Computed values

antiperovskite CdCNi3 / revPBE / mean atomic volume 11.8 Å^3/atom
BeAl2O4 in P21/m / DFT (r2SCAN) / density ρ 2.93 g/cm³ / cohesive energy (E_coh) 6.35 eV atom⁻¹; vs measured: BeAl2O4 (chrysoberyl, Pnma): density = 3.73 g/cm³ (alexandrite variety)
K2Se3 in Cmc21 / r2SCAN, of the electrons alone, at long wavelengths / Δn 0.918 / index of refraction 2.401
CsSnSb in P63mc / HSEsol / enthalpy of formation -0.39 eV atom⁻¹
LiF / DFT (PBEsol) / directionally averaged lattice thermal conductivity κ_L at 300 K 13.46 W/(m K) / κ_l,avg (300 K, no isotope scattering) 13.55 W/(m K); vs measured: thermal conductivity = 14.09 W/(m K) (300 K)
ZnSe in Fm-3m / DFT (PBEsol) / density ρ 6.568 g/cm³ / average nearest-neighbor distance ⟨d_NN⟩ 2.633 angstrom / lattice parameter along the a axis 5.265 angstrom / closest interatomic contact involving zinc 2.633 angstrom; vs measured: ZnSe (cubic, F-43m): density = 5.264 g/cm³ (single crystal, 300 K)
CsPbBiS3 in P3m1 / r2SCAN with spin-orbit coupling / r2SCAN+SOC band gap 0.78 eV
PbY2I2 in P-3m1 / r2SCAN+rVV10 / density ρ 5.96 g/cm³ / signed distance to the hull of all other phases (positive above) -28 meV per atom / cohesive energy (E_coh) 4.19 eV atom⁻¹